Calculated properties

PET-OMAD-S (machine-learned potential) run on NbP (space group P-6m2) (remark: without LO-TO splitting) finished: maximum zone-center phonon frequency (no LO-TO splitting) = 364 cm-1; vs experiment: NbP (non-centrosymmetric body-centred tetragonal (NbAs type), I41md): highest zone-centre phonon = 389.2 cm⁻¹ (single crystal, 300 K, polarized micro-Raman)